Computed values

AuAlGa (R-3m), 2 + 2 superlattice by PBEsol -> bulk modulus B 104 GPa
rock-salt AgCl (Fm-3m) by PBEsol -> Poisson's ratio (Voigt–Reuss–Hill average) 0.435, polycrystalline longitudinal elastic wave velocity vl 3.386 km s⁻¹, transverse sound velocity vt of the polycrystalline aggregate 1.151 km s⁻¹, Debye temperature (elastic) 143.2 K [expt.: Poisson's ratio 0.415 (rock salt, 293 K, Hill average of single-crystal constants, ultrasonic pulse), longitudinal speed of sound 3.132 km/s (rock salt, 293 K, Hill average of single-crystal constants, ultrasonic pulse), transverse speed of sound 1.206 km/s (rock salt, 300 K, Hill average of single-crystal constants, ultrasonic pulse), Debye temperature 183 K (298 K, calorimetric, fitted to room-temperature data)]
B2AsSb (P-4m2), -1.5% biaxial strain in the (001) plane by PBE0 -> computed minimum direct band gap 2.261 eV
C15 HfW2 (Fd-3m), +0.5% uniaxial strain along [111] by PBE -> volume per atom 18 Å³ per atom [expt.: unstrained HfW2 (Fd-3m): volume 18.08 Å³/atom (diffraction)]
NaGdO2 (I4_1/amd) by PBE -> bulk modulus B 92 GPa
AgInPCl (P-6m2) by rVV10 -> near-Fermi-level density of states (DOS, window half-width ≈ 0.2 eV) 0.528 states/eV per atom, avg. Fermi velocity vF 5.242 10⁵ m/s
Ga3SeS2 (C2/m), sheet, 3 layers by RPBE+D4 -> cleavage energy Ecl 0.4 J m⁻²
Fe2CoNi2 (R-3m) by PBEsol -> computed electronic band gap 0.0 eV
stishovite (SiO2), +3.6% shear strain between [100] and [001] by LDA -> total (electronic + ionic) dielectric constant 10 [expt.: unstrained SiO2 (amorphous, vitreous silica): static permittivity 3.8 (293 K)]
PtTe2 (P-3m1) by r2SCAN -> flat-surface absorptance averaged over the solar spectrum 36 %, localised surface plasmon Q factor (−ε1/ε2) for 633 nm light 0.16, optical reflectivity at a wavelength of 633 nm 64 %, visible light transmittance of a film 10 nm thick 16 %
Ba2H2ICl (P4mm) by DD-r²SCANH with spin-orbit coupling -> computed electronic band gap 5.2 eV
tetragonal LaC2 (I4/mmm) by LDA -> near-Fermi-level density of states (DOS, window half-width ≈ 0.2 eV) 0.292 states/eV per atom, avg. Fermi velocity vF 8.605 10⁵ m/s